Electron affinity
- Na: 53 kJ/mol
- Mg: no stable anion